Q: What does r²SCAN+rVV10 with HSE06 band edges give for P63/mmc GaSe(0001) on R-3m RbHoSe2(0001) (remark: 4f levels left out)?
A: The valence offset (film less substrate) is -1.60 eV and the conduction offset (film less substrate) is -2.37 eV.

Task: estimate the the Boltzmann equation for a metal (on r²SCAN's electron-phonon coupling, with PBEsol's spin-orbit correction) result for TiP-type HfAs (space group P63/mmc).
Answer: mean free path of electrons at 300 K in r2SCAN, with any correction for spin-orbit coupling 7.6 nm, phonon-limited resistivity at 300 K in r2SCAN, with any correction for spin-orbit coupling 46.97 μΩ cm, resistivity at 300 K of a square wire 8 nm wide in r2SCAN, with any correction for spin-orbit coupling 65.0 μΩ cm, Drude lifetime of the electrons at 300 K in r2SCAN, with any correction for spin-orbit coupling 14.9 fs, ratio of the highest to the lowest resistivity by direction in r2SCAN, with any correction for spin-orbit coupling 1.84 and phonon-limited resistivity at 300 K along the best direction in r2SCAN, with any correction for spin-orbit coupling 39.84 μΩ cm

Q: What does rVV10 give for C2HCl5 (space group Pnma) (at 2 GPa)?
A: The electron effective mass is 1.88 electron masses.

Task: estimate the PBEsol result for orthorhombic ordered Sn0.25Si0.75 (space group Pmmn) (under biaxial strain of -0.75% in the (010) plane) (remark: without LO-TO splitting).
Answer: highest zone-center phonon 495 cm⁻¹

Q: What does PBEsol give for PdCrO2 (space group R-3m)?
A: The bulk modulus is 185 GPa.

Task: estimate the r²SCAN result for the (20-1) surface plane of monoclinic Ga3Co2La3 (space group C2/m) (terminated by half a layer of La, with LaGa beneath).
Answer: work function 2.49 eV

Task: estimate the r²SCAN+U result for LiAgCuCl4 (space group Imma).
Answer: nearest neighbours (Cu–Cl) 2.27 Å, nearest neighbours (Li–Cl) 2.52 Å and nearest neighbours (Ag–Cl) 2.54 Å

Q: What does HSE06 + spin-orbit coupling give for holes in vacancy-ordered double perovskite Cs2PtCl6 (space group Fm-3m) (remark: The holes are so heavy that they may hop rather than move in bands, which the calculation assumes)?
A: The highest power factor over relaxation time (300 K) is 7.7 ×10¹⁰ W/(m K² s), the highest power factor over relaxation time (600 K) is 6.1 ×10¹⁰ W/(m K² s) and the highest power factor over relaxation time (900 K) is 6.3 ×10¹⁰ W/(m K² s).

Task: estimate the r²SCAN result for hexagonal Zn3Au2Gd (space group P6/mmm).
Answer: formation energy -0.52 eV per atom

Q: What does r²SCAN+U give for the (010) surface plane of monoclinic potassium chromium trifluoride (terminated by half a layer of K, with F beneath)?
A: The outer atoms move out from slab middle (K) is -0.41 Å.

Task: estimate the r²SCAN + spin-orbit coupling result for electron transport in monoclinic Ga2Ag2SeS3 (space group C2).
Answer: Seebeck coefficient at 300 K (doping 1e+18 per cm³) -264 μV/K, Seebeck coefficient at 300 K (doping 1e+19 per cm³) -101 μV/K and Seebeck coefficient at 300 K (doping 1e+20 per cm³) -27 μV/K

Q: What does HSE06 give for monoclinic C10H8AgN3O2 (space group P2/c)?
A: The computed band gap is 2.17 eV.

Q: What does vdW-DF2 give for PrAlO3 (space group R-3c)?
A: The lattice constant a is 5.478 Å and the lattice constant c is 13.280 Å.
When it is measured, a = 5.35, c = 13.047 Å (diffraction).

Q: What does r²SCAN give for Y4Pd15Bi (space group P4/mmm)?
A: The interband ε2 (3 eV) is 20 and the interband ε2 (5 eV) is 9.5.

Task: estimate the r²SCAN result for rhombohedral ZrAg2TeO6 (space group R-3).
Answer: formation energy -1.60 eV per atom

Task: estimate the r²SCAN result for Fr2AmTe3O12 (space group R-3m).
Answer: field gradient Vzz (Fr) -6.42 ×10²¹ V/m², field gradient's asymmetry (Fr) 0.00, field gradient Vzz (Te) -18.3 ×10²¹ V/m² and field gradient's asymmetry (Te) 0.31

Task: estimate the PBEsol result for tetragonal Ir6CrW (space group P4/mmm).
Answer: volume 14.0 Å³ per atom

Q: What does r²SCAN + spin-orbit coupling give for monoclinic HfAg2Ba2Se5 (space group C2/m) (remark: The undoped crystal's own electrons and holes change the coefficient by 10 μV/K or more up to 10¹⁸ per cm³ at 600 K and up to 10¹⁹ at 900 K, and the second set's often at heavier doping and lower temperature too. Those values, of which some even have their sign reversed, hang on the gap, and on giving electrons and holes the same relaxation time. r2SCAN usually makes a gap too narrow. HSE06 gives these bands a gap of 0.85 eV)?
A: The undoped Seebeck coefficient (best conducting, 300 K) is -108 μV/K, the undoped Seebeck coefficient (best conducting, 600 K) is -132 μV/K, the undoped Seebeck coefficient (best conducting, 900 K) is -152 μV/K, the undoped Seebeck coefficient (second, 300 K) is 507 μV/K, the undoped Seebeck coefficient (second, 600 K) is 350 μV/K and the undoped Seebeck coefficient (second, 900 K) is 292 μV/K.

Q: What does r²SCAN give for hexagonal AlZnDy (space group P63/mmc) (remark: metallic, and in good metals electrons carry most of the heat)?
A: The bulk over shear modulus is 1.29, the longitudinal sound speed is 4.77 km/s, the transverse sound speed is 2.94 km/s, the mean sound speed is 3.25 km/s, the Debye temperature is 354 K and the minimum lattice thermal conductivity is 0.79 W/(m K).

Task: estimate the r²SCAN+rVV10 with HSE06 band edges result for hexagonal Nb2GaC(0001)/tetragonal HfO2(101) (remark: this method failed a lab check: a barrier's change between two metals on one substrate).
Answer: electron barrier 2.10 eV and hole barrier 4.21 eV

Q: What does r²SCAN give for rhombohedral Al4PdRuNi2 (space group R-3m)?
A: The plasma frequency is 4.55 eV, the rms Fermi velocity is 4.82 ×10⁵ m/s, the resistivity times mean free path is 13.4 ×10⁻¹⁶ Ω m², the lowest plasma frequency is 4.04 eV, the highest plasma frequency is 4.79 eV and the resistivity times mean free path along best axis is 11.8 ×10⁻¹⁶ Ω m².

Q: What does r²SCAN give for Ba2NiN2 (space group I4/mmm) (at 300 K)?
A: The median free path (heat carriers) is 23 nm, the median speed (heat carriers) is 1.9 km/s and the median lifetime (heat carriers) is 10 ps.

Task: estimate the r²SCAN+rVV10 result for amorphous Pb40Bi35Ga25 oxide (remark: a learned potential made the glass).
Answer: harmonic heat capacity (500 K) 0.274 J/(g K) and harmonic heat capacity (600 K) 0.280 J/(g K)

Q: What does r²SCAN give for Sc3Ni4B4C3 (space group I4/mmm)?
A: The shear modulus is 101 GPa, the Young's modulus is 259 GPa, the Poisson ratio is 0.28, the density is 5.15 g/cm³, the hydrostatic bulk modulus is 197 GPa and the universal anisotropy index is 0.36.